AgIn2AsSe2 (space group I-4m2, no. 119) by r²SCAN → Eg (r2SCAN, no SOC) 0.09 eV
LaHPo (space group P-6m2, no. 187) by r²SCAN → Eg (r2SCAN, no SOC) 1.93 eV
CaYAuSe3 (space group Cmcm) by r²SCAN → Eg (r2SCAN, no SOC) 1.50 eV
Li2Pb3Cl8 (space group C2/m) by r²SCAN → Eg (r2SCAN, no SOC) 3.78 eV
LiH2I (space group Cmcm, no. 63) by r²SCAN → Eg (r2SCAN, no SOC) 5.65 eV
Mg2As2O5 (space group P-1, no. 2) by r²SCAN → Eg (r2SCAN, no SOC) 3.43 eV
Pb3Se2I2 (space group C2/m, no. 12) by r²SCAN → Eg (r2SCAN, no SOC) 1.52 eV
K2HgO2 (space group I4/mmm, no. 139) by r²SCAN → Eg (r2SCAN, no SOC) 2.49 eV
Cs3PaTe8 (space group I-42m) by r²SCAN → Eg (r2SCAN, no SOC) 1.02 eV
ordered Hg0.5Cd0.5Se (space group P3m1, no. 156) by r²SCAN → Eg (r2SCAN, no SOC) 0.14 eV
Rb3PaO4 (space group Cmmm, no. 65) by r²SCAN → Eg (r2SCAN, no SOC) 2.92 eV
FrGa3Cl8 (space group C2/m, no. 12) by r²SCAN → Eg (r2SCAN, no SOC) 4.41 eV
ZnIn2O4 (space group Pnma) by r²SCAN → Eg (r2SCAN, no SOC) 1.23 eV
Ba3Al2O5Cl2 (space group I2_13, no. 199) by r²SCAN → Eg (r2SCAN, no SOC) 4.97 eV
Cs2NaGaCl6 (space group P-3m1, no. 164) by r²SCAN → Eg (r2SCAN, no SOC) 3.93 eV
BaTa2V2O11 (space group R-3m, no. 166) by r²SCAN → Eg (r2SCAN, no SOC) 3.07 eV [lab value: band gap 2.36 eV (powder, UV-vis diffuse reflectance)]
RbAcCr2O8 (space group P-3m1) by r²SCAN → Eg (r2SCAN, no SOC) 3.18 eV
ZnAs (space group Pbca) by r²SCAN → Eg (r2SCAN, no SOC) 0.62 eV [lab value: band gap 0.9 eV (diffuse reflectance)]
LaTiSbO6 (space group P312) by r²SCAN → Eg (r2SCAN, no SOC) 3.47 eV
CeNBr (space group P4/nmm, no. 129) by r²SCAN → Eg (r2SCAN, no SOC) 1.58 eV
ordered Cs0.5Rb2.5Bi (space group P3m1, no. 156) by r²SCAN → Eg (r2SCAN, no SOC) 0.21 eV
chopinite trimagnesium phosphate (space group P2_1/c, no. 14) by r²SCAN → Eg (r2SCAN, no SOC) 6.17 eV
SnTe2Se6 (space group C2/m, no. 12) by r²SCAN → Eg (r2SCAN, no SOC) 0.37 eV
CaBi2SnO8 (space group Cmmm, no. 65) by r²SCAN → Eg (r2SCAN, no SOC) 0.07 eV